DFT results

AgAlSe₀.₅S₁.₅ (space group I4̄2d), substitutionally disordered alloy
functional: r²SCAN
mixing energy: 4.1 meV/atom
interaction parameter: 0.044 eV per shared site
density: 4.19 g/cm³
volume above Vegard's law: -0.2 %

PbFCl-type lanthanum oxychloride
functional: HSE06
electronic permittivity: 3.87
refractive index: 1.97
birefringence: 0.050
reflectance below the gap: 0.106
electronic polarisability: 6.88 Å³ per formula unit

TaSe₅ (space group Cmcm)
functional: r2SCAN+rVV10
field gradient Vzz (Ta): 6.30 ×10²¹ V/m²
field gradient's asymmetry (Ta): 0.86
quadrupole coupling size (Ta): 483 MHz
highest NQR line (Ta): 95.1 MHz

Li₃CrH₆ (space group R3̄c)
functional: r²SCAN
field gradient Vzz (Li): -0.109 ×10²¹ V/m²
field gradient's asymmetry (Li): 0.77
quadrupole coupling size (Li): 0.106 MHz
highest NQR line (Li): 0.058 MHz
field gradient Vzz (Cr): 0.74 ×10²¹ V/m²
field gradient's asymmetry (Cr): 0.00

Zn₃SeS₂ (space group Cc)
functional: r²SCAN
mean on site force constant (Zn): 107 N/m
mean on site force constant (Se): 151 N/m
mean on site force constant (S): 152 N/m

chromium(II) fluoride (CrF₂) (space group P2₁/c)
functional: vdW-DF-cx
volume: 13.2 Å³ per atom
experimental value: volume = 12.96 Å³/atom (diffraction)

Ba₅Ru₂O₉Cl₂ (space group P6₃/mmc)
functional: r²SCAN
mean Bader basin volume (Ba): 24.7 Å³
mean Bader basin volume (Ru): 9.9 Å³
mean Bader basin volume (O): 14.0 Å³
mean Bader basin volume (Cl): 37.6 Å³

GeS2 (space group I-42d)
functional: a fit to the RPA's screening (on r2SCAN's bands)
inverse range of the screening: 1.21 Å⁻¹

TlSb₄F₁₃ (space group I4̄)
functional: r²SCAN
elastic constant (C11): 32.2 GPa
elastic constant (C12): 12.5 GPa
elastic constant (C13): 16.9 GPa
elastic constant (C33): 50.9 GPa
elastic constant (C44): 10.0 GPa
elastic constant (C66): 7.8 GPa

PdPt31S32 (space group Immm)
functional: r²SCAN
theoretical band gap: 0.70 eV

Zn4ThTi5O16 (space group Cm)
functional: r2SCANh
magnetic moment: 0.00 μB per atom

ordered NbSe₁.₅S₀.₅ (space group P6̄m2)
functional: r2SCAN+rVV10
formation energy: -1.05 eV per atom

Sc₂SnO (space group Pnma)
functional: r²SCAN
electrons per atom (filled shells, Sc 3d): 1.6
band centre from the Fermi level (filled shells, Sc 3d): -3.18 eV
electrons per atom (filled shells, Sn 5s): 1.5
band centre from the Fermi level (filled shells, Sn 5s): -7.65 eV
electrons per atom (filled shells, Sn 5p): 3.3
band centre from the Fermi level (filled shells, Sn 5p): -2.32 eV

K₆CoSe₄ (space group P6₃mc), at T = 300 K
functional: r2SCAN+rVV10
frequency below which heat is carried (50%): 29 cm-1
frequency below which heat is carried (90%): 86 cm-1

Mg₂MnSbO₆ (space group P2₁/m)
functional: HSE06
sizes of the largest moments within atomic spheres (Mn): 3.34 μB

Sr2Zn(OH)6 (space group P21/c)
functional: r2SCAN + spin-orbit coupling
valence spin splitting: 0.00 meV
valence spin splitting coefficient α: 0.00 eV Å
conduction spin splitting: 0.00 meV
conduction spin splitting coefficient α: 0.00 eV Å

CsGa₇(0001) (space group R3̄m)
functional: r²SCAN
surface energy: 0.39 J/m²

Ir2InB2 (space group Fddd)
functional: r²SCAN
nearest neighbours (Ir–B): 2.08 Å
nearest neighbours (Ir–In): 2.87 Å

Zr2Nb3Fe (space group R-3m)
functional: r²SCAN
volume: 18.9 Å³ per atom

Co4Al2O9 (space group P-3c1)
functional: r²SCAN
density: 5.66 g/cm³
energy above competing phases: 33 meV/atom
cohesive energy: 5.40 eV/atom

KH3F4 (space group R-3c)
functional: HSE06
electronic permittivity: 1.75
refractive index: 1.32
birefringence: 0.048
reflectance below the gap: 0.019
electronic polarisability: 4.37 Å³ per formula unit

ScRhPtIn (space group I4̄m2)
functional: r²SCAN
shear modulus: 73.6 GPa
Young's modulus: 192 GPa
Poisson ratio: 0.30
density: 11.3 g/cm³
hydrostatic bulk modulus: 164 GPa
universal anisotropy index: 0.45

ordered MgSe₀.₅S₀.₅ (space group R3̄m), temperature: 300
functional: r²SCAN
lattice thermal conductivity in its best direction at 300 K by the Boltzmann equation in r2SCAN: 5.51 W/(m K)
mean lattice thermal conductivity with one isotope of each element at 300 K by the Boltzmann equation in r2SCAN: 5.63 W/(m K)
share of the heat-carrying phonons' scattering that is by four-phonon collisions at 300 K by the Boltzmann equation in r2SCAN: 12.0 %
free path beyond which half of the heat is carried at 300 K by the Boltzmann equation in r2SCAN: 15.7 nm
lattice thermal conductivity along a at 300 K by the Boltzmann equation in r2SCAN: 5.51 W/(m K)
lattice thermal conductivity along b at 300 K by the Boltzmann equation in r2SCAN: 5.51 W/(m K)

Ge2SiS4 (space group P21/c), Si vacancy
functional: HSE06
remark: further charges may be stable
transition level above valence band (+2/0): 0.89 eV
transition level below conduction band (+2/0): 2.16 eV
transition level above valence band (0/-2): 1.21 eV
transition level below conduction band (0/-2): 1.84 eV
transition level above valence band (-2/-4): 1.86 eV
transition level below conduction band (-2/-4): 1.18 eV

Ca₃RuO₆ (space group P2₁/c)
functional: r²SCAN
bulk over shear modulus: 2.25
longitudinal sound speed: 7.03 km/s
transverse sound speed: 3.71 km/s
mean sound speed: 4.15 km/s
Debye temperature: 531 K
minimum lattice thermal conductivity: 1.5 W/(m K)

wolframite-type gallium tantalate
functional: r²SCAN
strongest infrared line: 591 cm-1
strongest infrared line's intensity: 1276 km/mol
total infrared intensity: 6797 km/mol
highest polar longitudinal frequency: 820 cm-1

zinc thiogallate (ZnGa₂S₄) (space group P3̄m1)
functional: rev-vdW-DF2
theoretical band gap: 0.57 eV

Ce₄SiBr₆ (space group Pbam)
functional: r2SCAN+U
electrons per atom (filled shells, Br 4p): 5.3
band centre from the Fermi level (filled shells, Br 4p): -4.88 eV

Er2Be2GeO7 (space group P-421m), at 300 K
functional: r²SCAN
median free path (heat carriers): 72 nm
median speed (heat carriers): 3.3 km/s
median lifetime (heat carriers): 19 ps

Ti2V4Mo3C9 (space group P-6m2)
functional: r²SCAN
density: 6.59 g/cm³
energy above competing phases: 79 meV/atom
cohesive energy: 6.80 eV/atom
states at Fermi level: 0.25 per eV per atom

B1 MgO(100)/orthorhombic ZnSb(001) heterojunction
functional: r2SCAN+rVV10 with HSE06 band edges
valence offset (film less substrate): -2.17 eV
conduction offset (film less substrate): 3.86 eV

MgInVO₄ (space group C2/m)
functional: r2SCAN + spin-orbit coupling
orbital moments (spins along b, V): -0.040 μB